Crystal; Space group; System; experiment; Method; Remark; Calculated band gap [eV]
Ba3FeS5; Pnma; -; -; r2SCAN+rVV10; -; 0.00
LaY3O8; Cm; -; -; AM05; -; 2.36
CoPSe; P21/c; -; -; DFT-HSE06; -; 0.94
Al2AuSc; P4/mmm; -; -; DFT-r2SCAN; -; 0.00
NaNd(SeO4)2; P-1; -; -; DFT-HSE06; 4f levels left out; 5.78
chalcopyrite As2MgSi; -; -; band gap 1.83 eV; DFT-HSE06; -; 1.81
Li3Y2PaTe6; C2/m; -; -; DFT-HSE06; -; 0.00
InS6Ta2; P-3m1; -; -; DFT-r2SCAN; -; 0.00
ordered CuGaSe0.5Te1.5; P1; -; -; r2SCANh; -; 1.21
CuMo2Rh; Pmmm; same cell size and shape as Mo2RhPt; -; DFT-HSE06; -; 0.00
NbS3Te3W2; Cm; -; -; HSE06+D3(BJ); -; 0.00
Cs2Na2NpSe4; C2/m; -; -; DFT-HSE06; -; 2.01
Ag2CrGdO4; P-3m1; -; -; DFT-HSE06; -; 3.06
NiSi2Zr2; Immm; -; -; DFT-HSE06; -; 0.00
CuO3P; P42/mnm; -; -; SCAN0; -; 3.28
C22H22CoN4O6; P-1; -; -; DFT-HSE06; -; 3.21
chalcopyrite MgP2Si; I-42d; -; band gap 2.34 eV (chalcopyrite, UV-vis-NIR transmittance); DFT-HSE06; -; 1.99
γ-CMo; P-6m2; biaxially strained by +2% in the (10-10) plane; unstrained CMo (NaCl type, Fm-3m): band gap 0 eV (a metal, no gap); DFT-HSE06; -; 0.00
Cd2InLiTe4; I-4; -; -; HSE06+D3; -; 1.98
SrCaAg3; Cmcm; -; -; DFT-HSE06; -; 0.00
As2Co; Pnnm; -; As2Co (P21/c): band gap 0.35 eV (thermal gap, approximate); DFT-HSE06; -; 0.00
PSe2Y4Zn; P2/m; -; -; DFT-r2SCAN; -; 0.00
ClF6Na2; P21/c; -; -; DFT-r2SCAN; -; 1.22
cubic spinel Zn2GeO4; Fd-3m; -; Zn2GeO4 (R-3): band gap 4.68 eV; DFT (LDA); -; 1.56
FFeLi7O5; P1; -; -; DFT-HSE06; -; 2.19
In2PdRh; P4/mmm; -; -; MS2; -; 0.00
Cl6LiNa2Rh; R3; -; -; vdW-DF; -; 1.75
HI3Li; P-1; -; -; DFT-HSE06; -; 2.48
YPdZnSi2; I-4m2; -; -; DFT-HSE06; -; 0.00
Cu2F9NiRb3; C2; -; -; r2SCAN+U; -; 2.44
ordered AuTlI1.5Br2.5; P1; biaxially strained by +3% in the (001) plane; -; DFT-HSE06; -; 1.14
LaPdSb; P63mc; -; -; DFT-HSE06; -; 0.00